CaMnRhGe₂ (space group I4̄m2, No. 119) by r²SCAN => highest spin moment in any atom-centred sphere 3.49 Bohr magnetons
ScRhTe (space group F4̄3m, No. 216) by r²SCAN => energy above the convex hull 0.0 meV/atom, E_coh 5.11 eV per atom, density 7.40 g/cm3, energy of formation including the spin-orbit interaction -1.188 eV per atom
Sr₃SiO (010) on TeO₃ (011̄2) by r2SCAN+rVV10 => work of separation W_sep 4.47 J/m2, shortest nearest-neighbor distance across the interface 1.93 angstrom
RbLiC₂ (space group P4/nmm, No. 129) by r²SCAN => average volume per atom 18.5 Å^3/atom
alpha-P3N5 (space group C2/c), (20-1) surface, ending in half a plane of P over P and N by r²SCAN => direction-averaged surface stress (tensile positive) -0.4 N/m
BaPd₂SnSb (space group P4/nmm, No. 129), neutral tin vacancy defect, periodic cell with 30 atoms by r²SCAN => N(E) within ~0.4 eV of EF 0.570 states/eV per atom
KZn₂BO₃Cl₂ (space group R32, No. 155) by DD-RSH-CAM => calculated VBM–CBM gap 8.62 eV [experiment: optical gap 6.39 eV (UV absorption)]
AgIn₄Bi (space group C2/m, No. 12) by r²SCAN => Fermi-level DOS including spin-orbit effects 0.37 per eV per atom
Rb3KAu3Br (space group R-3m), carriers: holes by a thermal average over PBEsol's bands (fitted to HSE06's) => HSE06 hole conductivity mass m*_cond 0.241 m_e
Ir₂AuZn₄ (space group Cmmm, No. 65) by r²SCAN => calculated VBM–CBM gap 0.00 eV
film of amorphous Ta₀.₉Al₀.₁O₂.₄ on GaN by r2SCAN with hybrid band edges (remark: a learned potential made the glass) => valence band discontinuity (hole barrier) 1.278 eV
BaAu₂Sb₂ (space group P4/nmm, No. 129) by r2SCAN+rVV10 => avg. Im ε_inter for λ from 800 to 2500 nm 21